DFT results

Calculations on La1 Na1 Te2 (P-3m1) with DFT-HSE06 yield a calculated minimum direct band gap of 2.582 eV.
Calculations on GaAl5P6 (Pmm2) with DFT (LDA) yield a calculated minimum direct band gap of 1.410 eV.
With DFT-r2SCAN, we obtain for C<sub>3</sub>H<sub>5</sub>N<sub>9</sub> (P-1) ((001)-plane biaxial strain: +2%) a calculated minimum direct band gap of 3.761 eV.
With DFT-r2SCAN, we obtain for γ-yttrium disilicate a calculated minimum direct band gap of 5.681 eV.
With r2SCAN+rVV10, we obtain for Ga2TeSe (R3m) a calculated minimum direct band gap of 0.859 eV. Measurements on GaTe0.5Se0.5 (alloy, monoclinic, C2/m) find a band gap of 1.8 eV (nanostructure, photoluminescence).
With MN15, we obtain for Hf2 S2 Se4 Sn1 (P3m1) a calculated minimum direct band gap of 3.432 eV.
Calculations on Ca4 S5 Sr1 (C2/m) with DFT-r2SCAN yield a calculated minimum direct band gap of 3.366 eV.
With HISS, we obtain for the (010) surface of In2S3 (Fddd) (10.7 Å film) a calculated minimum direct band gap of 2.300 eV. Experimentally, bulk In2S3 (β, I41/amd) has a smallest direct gap of 2.03 eV (300 K, optical).
With mBJ, we obtain for aluminum monoxycarbide (R-3m) ((10-10)-plane biaxial strain: +1.5%) a calculated minimum direct band gap of 1.491 eV.
With revTPSS, we obtain for As1 Ga4 P1 Sb2 (Pmm2) (remark: doubtful: the gap is so narrow that the bands may be crossed or inverted) a calculated minimum direct band gap of 0.101 eV.
With AM05, we obtain for Ba1 O3 Pt1 Sr1 (C2/m) a calculated minimum direct band gap of 0.790 eV.
With HSE06@PBE, we obtain for C<sub>6</sub>NH<sub>6</sub>Br<sub>3</sub> (P2<sub>1</sub>/m) a calculated minimum direct band gap of 4.459 eV.
With mTASK, we obtain for Al1 Ba1 Cu1 F6 (P312) (P = 1.5 GPa) a calculated minimum direct band gap of 3.311 eV.
Calculations on Au2CdSiS2Se2 (C2) with mTASK yield a calculated minimum direct band gap of 1.906 eV.
Calculations on Be1 Cd3 S2 Se2 (R3m) ((10-10)-plane biaxial strain: +0.5%) with DFT-HSE06 yield a calculated minimum direct band gap of 1.774 eV.
Calculations on AlBiO3 (C2/m) (+1% biaxial strain in the (001) plane) with DFT-HSE06 yield a calculated minimum direct band gap of 4.116 eV and a median optical transition energy of 7.819 eV.
Calculations on As1 Hg1 Sb1 Sr2 (Cmc2<sub>1</sub>) with DFT-r2SCAN yield a calculated minimum direct band gap of 0.188 eV.
With MS1, we obtain for Al2 Ba1 O6 Zr1 (R32) a calculated minimum direct band gap of 3.605 eV.
With HSE06+D3, we obtain for a sheet of Sn3S5Se (P31m) (1 layer) a calculated minimum direct band gap of 2.619 eV and a reciprocal of the direction-averaged inverse hole effective mass of 0.453 m_0.
Calculations on C2 Si1 Ti1 (P-4m2) (+2% uniaxial deformation along [001], cell otherwise fixed) with DFT-HSE06 yield a calculated minimum direct band gap of 0.978 eV.
Calculations on Ge1 Hf3 O8 (P2/m) with DFT-HSE06 yield a calculated minimum direct band gap of 4.318 eV.
With DSH, we obtain for Mg1 O3 Sn2 (C2/m) ((001)-plane biaxial strain: -2%) a calculated minimum direct band gap of 2.937 eV.
Calculations on lutetium oxybromide (P4/nmm) with DSH yield a calculated minimum direct band gap of 6.621 eV.
Calculations on NaLaAuBi (F-43m) with DFT-HSE06 yield a calculated minimum direct band gap of 0.588 eV.